{"formula": "intermetallic CaIrGaSn", "sg": "Cmc21", "case": "at p = 0.5 GPa", "xc": "HSE12s+SOC", "theoretical band gap [eV]": 0.00}
{"formula": "L12 Ni3Sn", "case": "(001) biaxial strain, ε = +1%", "xc": "hybrid DFT (HSE06)", "theoretical band gap [eV]": 0.00, "lab value": "unstrained Ni3Sn (P63/mmc): band gap 0 eV (metallic, no gap)"}
{"formula": "thallium manganese tin telluride Tl2MnSnTe4", "sg": "I-42m", "xc": "PBEsol+DMFT", "theoretical band gap [eV]": 0.90}
{"formula": "intermetallic MgCu4", "sg": "I4/m", "xc": "DFT (r2SCAN)", "theoretical band gap [eV]": 0.00}
{"formula": "FeTeO3F(001) surface", "sg": "P21/c", "case": "18.5-Å-thick slab", "xc": "HSE12s", "remark": "not the ground state", "theoretical band gap [eV]": 3.27}
{"formula": "lithium cerium copper sulfide Li2CeCu2S4", "sg": "C2/m", "xc": "hybrid DFT (HSE06)", "theoretical band gap [eV]": 1.40}
{"formula": "K4(O2)F2", "sg": "C2/m", "xc": "hybrid DFT (HSE06)", "theoretical band gap [eV]": 4.01}
{"formula": "silver cobalt phosphide AgCoP", "sg": "P4/nmm", "xc": "r2SCAN+rVV10", "theoretical band gap [eV]": 0.00}
{"formula": "ordered Ba0.5Sr0.5SeO3", "sg": "R-3", "xc": "hybrid DFT (HSE06)", "theoretical band gap [eV]": 5.66}
{"formula": "MoSi", "sg": "P213", "xc": "DFT (r2SCAN)", "theoretical band gap [eV]": 0.00}
{"formula": "ZrAl8C7", "sg": "R-3m", "xc": "hybrid DFT (HSE06)", "theoretical band gap [eV]": 0.42}
{"formula": "potassium cobalt arsenide KCo2As2", "sg": "I4/mmm", "xc": "r2SCAN+rVV10", "theoretical band gap [eV]": 0.00, "lab value": "band gap 0 eV (a metal, no gap)"}
{"formula": "ordered Mg0.8Zn0.2O", "sg": "I4/m", "case": "(100) biaxial strain, ε = +0.5%", "xc": "vdW-DF3-opt2", "theoretical band gap [eV]": 3.37}
{"formula": "zirconium iridium bismuth arsenide Zr2Ir2BiAs", "sg": "Pm", "xc": "hybrid DFT (HSE06)", "theoretical band gap [eV]": 0.84}
{"formula": "ordered Na0.75Li0.25H", "sg": "Cmmm", "xc": "hybrid DFT (HSE06)", "theoretical band gap [eV]": 4.72}
{"formula": "LuF3", "sg": "Pm-3m", "case": "started as Pm-3m", "xc": "hybrid DFT (HSE06)", "theoretical band gap [eV]": 8.96}